antifluorite Mg2Sn (Fm-3m), -1.5% biaxial strain in the (001) plane
functional: optB88-vdW
V/N: 26 Å³/atom
observed: unstrained Mg2Sn (Fm-3m): volume = 25.73 Å³/atom (diffraction)

HfTl2F6 (P-3m1)
functional: r2SCAN
D_calc: 7.51 g/cm3
cohesive energy (E_coh): 4.92 eV atom⁻¹

NaSrYWO6 (F-43m)
functional: r2SCAN
electron effective mass for density of states calculations: 4.56 m₀
m*_e along the lightest axis: 0.71 m₀
electron effective mass in the heaviest direction: 0.71 m₀
energy separation to the next conduction band at the CBM: 1.54 eV
hole density-of-states effective mass: 8.65 m₀
hole effective mass in the lightest direction: 2.34 m₀

RbScS2O8 (C2/m)
functional: an optimally tuned hybrid (PBE-based)
tuned fraction of short-range exact exchange: 40.7 %
⟨r²⟩ − ⟨r⟩² of the Wannier function used for tuning: 3.02 Å²

ZrP2S6 (P42/m)
functional: an optimally tuned hybrid (PBE-based, with a spin-orbit correction)
excess of the minimum direct energy gap over E_g as predicted by the optimally tuned hybrid: 0.26 eV

Rb3Ca2Cl7 (I4/mmm)
functional: r2SCAN+rVV10
remark: without LO-TO splitting
ω_max(Γ): 307 cm-1

Ti2OF5 (Imm2)
functional: r2SCAN+U
largest atomic magnetic moment: 0.38 μB
magnetic polarization J: 0.10 T
E(lowest non-FM order) − E(FM): -5 meV per magnetic atom

UCrBaO7 (Cmcm)
functional: r2SCAN+rVV10
magnetic moment per atom: 0.0 μB/atom

Fe4Rb13O17 (P1)
functional: r2SCAN+U
D_calc: 3.83 g/cm3
signed distance to the hull of all other phases (positive above): 31 meV per atom

Na3B3OBr (I4/mmm)
functional: HSE06
computed smallest direct gap: 1.67 eV

ε-ZrH2 (I4/mmm)
functional: PET-OMAD-S (machine-learned potential)
V/N: 9 Å³/atom
observed: volume = 9.09 Å³/atom (diffraction)

TeIBr (Pnma)
functional: optB86b-vdW
D_calc: 5.28 g/cm3
signed distance to the hull of all other phases (positive above): 31 meV per atom

Ti3InN4 (Pm-3m)
functional: PBEsol
density of states N(E) averaged over approximately E_F ± 0.4 eV: 0.454 states/eV per atom
G_Hill: 151.6 GPa
Hill-averaged Young's modulus: 380.5 GPa
largest normal-mode wavenumber at the simulation cell's Brillouin-zone center: 631.9 cm-1
energy of mixing ΔE_mix (reference states: TiN and InN, both in space group Fm-3m): 262.5 meV per atom
Poisson's ratio (Hill): 0.255

InMg3Ca4 (Im-3m)
functional: r2SCAN
D_calc: 2.40 g/cm3
signed distance to the hull of all other phases (positive above): 40 meV per atom
cohesive energy (E_coh): 2.21 eV atom⁻¹
DOS at E_F: 0.66 per eV per atom

KY2CuS4 (Cmcm)
functional: HSE06
heat of formation: -1.9 eV atom⁻¹

AlO2H (R3m)
functional: a switching path (energies and Berry phases in r2SCAN)
intrinsic coercive field: 8.4 MV/cm

HgHSO4 (P21/c)
functional: HSE06+D3
computed E_g: 4.8 eV

InPt2Dy (P63/mmc)
functional: PBE
shear modulus G: 36.9 GPa
Young's modulus: 101 GPa

TaMnBa4O8 (Cmmm)
functional: r2SCAN+U
D_calc: 6.82 g/cm3
signed distance to the hull of all other phases (positive above): -31 meV per atom

delta-TiH2 (Fm-3m), under biaxial strain of +1% in the (001) plane
functional: AM05
density of states N(E) averaged over approximately E_F ± 0.2 eV: 0.508 states/eV per atom
average electron speed at the Fermi level: 2.130 10⁵ m/s
intraband plasma frequency ω_p (isotropic average): 2.995 eV
ħω_p,ab: 3.015 eV
bare c-axis plasma frequency ω_p,c: 2.954 eV
ρ_0λ averaged over transport directions: 12.82 10⁻¹⁶ Ω m²

TlSbO3 (P-3)
functional: HSE06
computed E_g: 2.8 eV

Ga19Na6N18 (P3m1)
functional: r2SCAN
transparency bandwidth above the lowest plasmon energy: 0.79 eV
hyperbolic bandwidth: 0.34 eV
chroma C*: 35
CIELAB L*: 32
a*: 35
yellowness (b*): -4

Ti6Ni7Al8Si8 (Fm-3m)
functional: r2SCAN
remark: the magnetic order is undecided
largest atomic magnetic moment: 0.14 μB
magnetic polarization J: 0.03 T
absolute spin polarisation at the Fermi level: 35 %
E(lowest non-FM order) − E(FM): 1 meV per magnetic atom

rock-salt ZrN, at a pressure of 7.5 GPa
functional: SevenNet-l3i5 (machine-learned potential)
V/N: 12 Å³/atom
observed: ZrN (Fm-3m) at ambient pressure: volume = 11.99 Å³/atom (diffraction)